Simulation summary

Ba2PuPoO6 [C2/m]
functional: r²SCAN
energy above hull: 0.0 meV/atom
cohesive energy: 5.30 eV/atom
density: 8.10 g/cm³
formation energy with spin-orbit coupling: -2.595 eV/atom

CaBeNH [P3m1]
functional: SevenNet-0 (machine-learned potential)
shear modulus (Hill average): 36.15 GPa
Young's modulus (Hill average): 94.10 GPa
elastic constant C11: 134.1 GPa
elastic constant C12: 70.35 GPa
elastic constant C13: 42.34 GPa
elastic constant C33: 134.7 GPa

Sr₂NiHfS₅ [Cmc2₁]
functional: r²SCAN
electrons per atom (filled shells, Ni 3d): 8.4
band centre from the valence band top (filled shells, Ni 3d): -3.00 eV
electrons per atom (filled shells, Hf 5d): 2.6
electrons per atom (filled shells, S 3p): 5.0
band centre from the valence band top (filled shells, S 3p): -3.10 eV

Sr₂GeS₄ [P2₁/m]
functional: r2SCAN+rVV10
bulk modulus: 40 GPa

RuCo₂NiSi₈ [P4/mmm]
functional: PBEsol
theoretical band gap: 0.00 eV

ZrW2O8 [P213], Al on Zr's site
functional: r2SCAN with HSE06 band edges
remark: further charges may be stable
unpaired electrons (charge 0): 1
unpaired electrons (charge -1): 0.00

Na₈Sb₂Po [Immm]
functional: r2SCAN+rVV10
mean electron effective mass: 0.12 electron masses

Pd₅Au [Cmmm], (131) slab
functional: r2SCAN+rVV10
work function: 5.32 eV

Cr₄GeSiC₂ [P6̄m2]
functional: r2SCAN + spin-orbit coupling
spin magnetisation: 0.20 T

GaAl3O6 [P-1]
functional: r²SCAN
lattice thermal conductivity in its best direction at 300 K by the Boltzmann equation in r2SCAN: 24.36 W/(m K)

CoP₄O₁₂ [P2₁]
functional: r2SCAN+U
mean Bader basin volume (Co): 7.5 Å³
mean Bader basin volume (P): 2.9 Å³
mean Bader basin volume (O): 16.4 Å³

tetragonal YSi₂(001) deposited on orthorhombic Pd₃B(001)
functional: r2SCAN+rVV10
work of separation: 3.26 J/m²
shortest distance across: 2.17 Å
contact potential: -0.46 eV

Ir2PtNiAl2 [P4mm]
functional: PET-OMat-S (machine-learned potential)
formation energy: -0.56 eV per atom

TiVAl [C2/m]
functional: r²SCAN
plasma frequency: 2.09 eV
rms Fermi velocity: 2.33 ×10⁵ m/s
resistivity times mean free path: 27.9 ×10⁻¹⁶ Ω m²
lowest plasma frequency: 1.26 eV
highest plasma frequency: 2.43 eV
resistivity times mean free path along best axis: 20.6 ×10⁻¹⁶ Ω m²

C49 TiSi2 [Cmcm]
functional: the RPA on formation and cohesion (on r2SCAN's orbitals)
cohesive energy by the RPA: 4.97 eV per atom

C₁₉H₁₅NO₂S [P1̄]
functional: r2SCAN+rVV10
energy above hull: 204 meV/atom
cohesive energy: 5.21 eV/atom
density: 1.45 g/cm³

Pb₂TeS [R3̄m], start: r²SCAN
functional: G0W0 from r2SCAN
least direct gap by G0W0 from r2SCAN: 1.12 eV
excess of the least direct gap over the band gap by G0W0 from r2SCAN: 0.05 eV

gamma-SnF₂
functional: r2SCAN+rVV10
volume: 17.4 Å³ per atom
experiment: SnF2 (P212121): volume = 18.11 Å³/atom (diffraction)

Ca₃Rh₂Zn₉ [Immm]
functional: r²SCAN
formation energy: -0.37 eV per atom

amorphous Hf₀.₇Sc₀.₃O₀.₇₄N₀.₇₄
functional: r2SCAN+rVV10
remark: a learned potential made the glass
mean Born charge (Hf): 4.75 e
mean Born charge (N): -3.32 e
mean Born charge (O): -2.72 e
mean Born charge (Sc): 3.80 e

Fr₂Pu₂O₇ [C2/m]
functional: r2SCAN+U
energy above hull: 0.0 meV/atom
density: 7.93 g/cm³

Gd₄OsBr₄ [C2/c]
functional: r2SCAN+rVV10
mean Bader charge (Gd): 1.47 e
mean Bader charge (Os): -2.76 e
mean Bader charge (Br): -0.78 e

LaTiNbO₆ [C2]
functional: r²SCAN
field gradient Vzz (Ti): -2.75 ×10²¹ V/m²
field gradient's asymmetry (Ti): 0.65
quadrupole coupling size (Ti): 16.4 MHz
highest NQR line (Ti): 3.36 MHz
field gradient Vzz (Nb): 4.73 ×10²¹ V/m²
field gradient's asymmetry (Nb): 0.74

TaIrZn [Cmcm]
functional: r²SCAN
elastic constant (C11): 358 GPa
elastic constant (C12): 183 GPa
elastic constant (C13): 154 GPa
elastic constant (C22): 273 GPa
elastic constant (C23): 193 GPa
elastic constant (C33): 353 GPa